[experimental] NiCo2O4 (Fd-3m, Z = 8, powder XRD): unit-cell volume = 537.4 Å³
[experimental] LiGaO2 (R-3m, hexagonal axes, 12 atoms per cell, powder): unit-cell volume = 106.2 Å³
[experimental] ZrO2 (cubic fluorite, Fm-3m, 12 atoms per cell, extrapolated to 0 K): unit-cell volume = 131.9 Å³
[experimental] TbH20C4N8Cl3O6 (Fdd2, Z = 8, 293 K, diffraction): unit-cell volume = 3731 Å³
[experimental] ThTaN3 (cubic perovskite, Pm-3m, 5 atoms per cell): unit-cell volume = 64.99 Å³
[experimental] GdPdTl (Fe2P type, P-62m, 9 atoms per cell): unit-cell volume = 198.9 Å³
[experimental] YbAl3(BO3)4 (huntite, R32, hexagonal axes, 60 atoms per cell): unit-cell volume = 537.7 Å³
[experimental] CsB5O8 (Pbca, Z = 8, diffraction): unit-cell volume = 1570 Å³
[experimental] MgNi2 (P63/mmc, 24 atoms per cell, 297 K, powder XRD): unit-cell volume = 319 Å³
[experimental] K3P (P63/mmc, Z = 2, powder, X-ray diffraction): unit-cell volume = 281.9 Å³
[experimental] Sc6AgTe2 (Pnma, Z = 4, diffraction): unit-cell volume = 840.4 Å³
[experimental] K2PbNi(NO2)6 (cubic, Fm-3, 88 atoms per cell, single crystal, X-ray diffraction): unit-cell volume = 1184 Å³
[experimental] PbCO3 (aragonite type, Pnma, 20 atoms per cell, single crystal, 300 K, Pmcn setting, single-crystal XRD): unit-cell volume = 270.5 Å³
[experimental] GdClH2 (R-3m, hexagonal axes, Z = 6): unit-cell volume = 364 Å³
[experimental] In2S3 (γ, P-3m1, Z = 1, high-temperature modification): unit-cell volume = 113 Å³
[experimental] GaAs (zincblende, F-43m, Z = 4): unit-cell volume = 180.7 Å³